## CuAg3I4 in P-43m
vdW-DF results
G_VRH: 4.20 GPa
Hill Young's modulus E_H: 11.90 GPa
Γ-point frequency of the computational cell's topmost phonon branch: 114.9 1/cm
energy relative to the composition-weighted average of CuI and AgI in their F-43m forms: 2.539 meV atom⁻¹
Poisson's ratio (Hill): 0.418
polycrystalline P-wave velocity: 2.449 km s⁻¹

## Na2O in Fm-3m
GGA-PBEsol results
incompressibility: 49 GPa
observed: bulk modulus = 55.6 GPa (synchrotron powder X-ray diffraction in a diamond anvil cell)

## MnNiAs in Pnma, no. 62
GGA-PBE results
crystallographic density D_x: 7.81 g/cm3
crystal binding energy relative to isolated atoms: 4.12 eV atom⁻¹
total DOS at the Fermi energy: 0.59 per eV per atom

## cubic sodium metaantimonate in Fd-3m, no. 227
GGA-PBE results
crystallographic density D_x: 4.56 g/cm3
energy above the convex hull of competing phases: 56 meV atom⁻¹
crystal binding energy relative to isolated atoms: 4.16 eV atom⁻¹
observed: NaSbO3 (brizziite, R-3): density = 4.82 g/cm³ (specific gravity)